Values from experiment

- Cs2Ca3S4O16 (P21/c, 50 atoms per cell, 299 K, diffraction): unit cell volume (measured) 802 Å³
- Na2SrGeS4 (R3c, hexagonal axes, 144 atoms per cell, 296 K, diffraction): unit cell volume (measured) 3334 Å³
- AgCl (cubic, Fm-3m, Z = 4): unit cell volume (measured) 171 Å³
- FePO4 (berlinite type, P3121, Z = 3, single crystal, X-ray diffraction): unit cell volume (measured) 247.2 Å³